Simulation summary

Within r2SCAN, strontium bromapatite (BrO₁₂P₃Sr₅) is found to have a static dielectric constant of 10.
Within r2SCAN, Br substituting for C in rock-salt ZrC (Fm-3m) (1 in 16) is found to have a substitution energy of 1.7 eV.
Within r2SCAN+rVV10, C₁₆H₆O₈Pb₂ (C2/m) is found to have a bulk modulus of 34 GPa.
the La-Mg-Zn compound La₂MgZn₁₆ (R3m) was studied in r2SCAN (remark: metallic, and in good metals electrons carry most of the heat), where its bulk over shear modulus equals 1.47, its longitudinal sound speed equals 4.74 km/s, its transverse sound speed equals 2.83 km/s, its mean sound speed equals 3.13 km/s, its Debye temperature equals 366 K and its minimum lattice thermal conductivity equals 0.89 W/(m K).
Within PBEsol+DMFT at 600 K with a fixed double counting, Co₃Si (cobalt silicide) (I4/mcm) is found to have a magnetic ions' share of the states at the poorer edge of the gap by DMFT, taken as 0 if there is no gap or a wide band sets it of 0.00 %.
Within PBEsol+DMFT at 600 K with a fixed double counting, the Cr-Ru-Rh compound CrRu₂Rh₂ (I4/mmm) is found to have a magnetic ions' share of the states at the poorer edge of the gap by DMFT, taken as 0 if there is no gap or a wide band sets it of 0.00 %.
Measurements on unstrained CaF2 (Fm-3m) find a smallest direct gap of 12.1 eV (far-UV reflectance). Within LDA, cubic CaF₂ (+1.12% shear strain between [110] and [001]) is found to have a calculated smallest direct gap of 7.597 eV.
P42/mnm SnO2(101) on Pbam PbZrO3(011) was studied in r2SCAN+rVV10 with HSE06 band edges, where its valence offset (film less substrate) equals -1.27 eV and its conduction offset (film less substrate) equals -1.95 eV.
Within r2SCAN+rVV10, CsNaIn₂I₈ (cesium sodium indium iodide) (P3̄) is found to have a quadrupole coupling size (Na) of 0.200 MHz, a highest NQR line (Na) of 0.100 MHz, a field gradient Vzz (In) of -0.50 ×10²¹ V/m², a field gradient's asymmetry (In) of 0.00, a quadrupole coupling size (In) of 9.37 MHz and a highest NQR line (In) of 1.56 MHz.
Within r2SCAN, Mo₃IrB₃ (molybdenum iridium boride) (Cmcm) is found to have a permittivity at 633 nm (ε1) of -5.2 and a permittivity at 633 nm (ε2) of 30.
Within r2SCAN+D3(BJ), FeTaCSe2 (P3m1) is found to have a lowest optical phonon at the zone centre (negative if imaginary) of 105.6 cm⁻¹.
Within r2SCAN+rVV10, a bilayer with ZrSe₃ on top of PtTe₂ (remark: unreliable, as it has next to no gap) is found to have a binding energy of 16.44 meV/Å², a spacing of 3.607 Å and an interface dipole of 0.113 eV.